* monoclinic CoCu2Pt8 [C2/m]: r²SCAN formation energy from the elements -0.11 eV per atom
* monoclinic Ce3Cl3N [P21/m]: r²SCAN formation energy from the elements -2.06 eV per atom
* tetragonal CuSTl [P4/nmm]: r²SCAN formation energy from the elements -0.34 eV per atom [experiment: formation enthalpy = -88.31 kJ/mol (298 K, EMF of cells with a Cu+ solid electrolyte)]
* rhombohedral Bi2K2LiRb3 [R-3m]: HSE formation energy from the elements -0.44 eV per atom
* Ba2Zr6BCl17 [I4/m]: r2SCAN+rVV10 formation energy from the elements -2.32 eV per atom
* orthorhombic Cr2Ir5Ru [Amm2]: r²SCAN formation energy from the elements -0.19 eV per atom
* orthorhombic AlAu2BaGa [Pmm2], 1 + 1 superlattice: MACE-MPA-0 (machine-learned potential) formation energy from the elements -0.59 eV per atom
* tetragonal Co4Ni15W [P4/mmm]: r²SCAN formation energy from the elements 0.02 eV per atom
* hexagonal Ge3O9Sb2 [P63/m]: HSE formation energy from the elements -1.55 eV per atom
* hexagonal barium aluminum oxide [P6322]: r²SCAN formation energy from the elements -3.32 eV per atom [experiment: BaAl2O4 (hexagonal, P63): formation enthalpy = -2324.2 kJ/mol (298 K)]
* IrCuCdH6 [C2]: r²SCAN formation energy from the elements -0.03 eV per atom
* tetragonal CoNiZr4 [I422]: MACE-MPA-0 (machine-learned potential) formation energy from the elements -0.29 eV per atom
* rhombohedral AuC4N4Rb3 [R3c]: r2SCAN+SOC formation energy from the elements -0.28 eV per atom
* tetragonal Al2MgNi5 [I4/mmm]: GGA-PBEsol formation energy from the elements -0.39 eV per atom
* tetragonal PSU [P4/nmm]: r²SCAN formation energy from the elements -1.48 eV per atom
* trigonal CoIrO6Sr [P312]: r2SCAN+U formation energy from the elements -1.46 eV per atom
* triclinic AmAt2Se2 [P-1]: r2SCAN+rVV10 formation energy from the elements -0.85 eV per atom
* Co2GeAs [P-6m2]: r²SCAN formation energy from the elements 0.08 eV per atom
* tetragonal CdS5Sr4 [I4/mmm]: WC formation energy from the elements -1.99 eV per atom
* orthorhombic MoN3Sc [Ama2]: SCAN+rVV10 formation energy from the elements -1.05 eV per atom
* VRuB [P-62m]: r²SCAN formation energy from the elements -0.52 eV per atom
* triclinic AuBi2F12 [P-1]: r2SCAN+rVV10 formation energy from the elements -1.79 eV per atom
* orthorhombic diantimony trisulfide [Pnma]: HSE06+D3 formation energy from the elements -0.30 eV per atom [experiment: formation enthalpy = -35.7 kcal/mol (291 K)]
* ScHf5Zr3 [P63/mcm]: r²SCAN formation energy from the elements 0.00 eV per atom
* AuGeTeO6 [C2/c]: r²SCAN formation energy from the elements -0.97 eV per atom
* tetragonal MgNbPt2 [P4/mmm]: PET-OMAD-S (machine-learned potential) formation energy from the elements -0.72 eV per atom
* trigonal BCu10NNi5 [P3m1]: r²SCAN formation energy from the elements -0.08 eV per atom
* monoclinic CsNbS5 [P21/c]: r2SCANh formation energy from the elements -1.00 eV per atom
* orthorhombic FeMnNi3Pt [Pmmm], 2 + 2 superlattice: GGA-PBEsol formation energy from the elements -0.01 eV per atom
* rhombohedral BeCd3S2Te2 [R3m]: SG4 formation energy from the elements -0.42 eV per atom
* cubic Hf7O16Ti [F-43m]: GGA-PBEsol formation energy from the elements -3.46 eV per atom
* orthorhombic Cr5PdRh6 [Immm]: r²SCAN formation energy from the elements -0.14 eV per atom